DFT results

Formula; Space group; System; Functional; Remark; Result; experimental value
PuSi (plutonium monosilicide); No. 62; -; PBEsol+SOC; -; magnetic moment 2.58 μB per atom; saturation moment per atom = 0.165 μB (saturation magnetisation)
Cu3NbTeSe3; No. 160; 300 K; r²SCAN; -; "lattice thermal conductivity (kL) 4.7 W/(m K); lattice thermal conductivity without isotope scattering 4.8 W/(m K); lattice thermal conductivity of a polycrystal with 100 nm grains 2.6 W/(m K); thermal diffusivity of the lattice 2.8 mm²/s; volumetric heat capacity at constant volume 1.66 MJ/(m³ K); heat-capacity-weighted anharmonic phonon linewidth as a percentage of frequency 1.4"; -
Nb(110) in contact with B-ended aluminium diboride-type TiB2(0001); -; -; r2SCAN+rVV10; this method failed its lab check; "ideal work of separation 7.10 J m⁻²; adhesion work (no more than twice the surface energy of the metal) 4.96 J m⁻²; Young's contact angle 0 °"; -
Rb2Ag2SnTe4; No. 42; -; r2SCAN+rVV10 shifted to the HSE06 gap; -; "refractive index na at 589 nm 3.87; nb(589 nm) 2.91; refractive index along the c axis at 589 nm 4.36"; -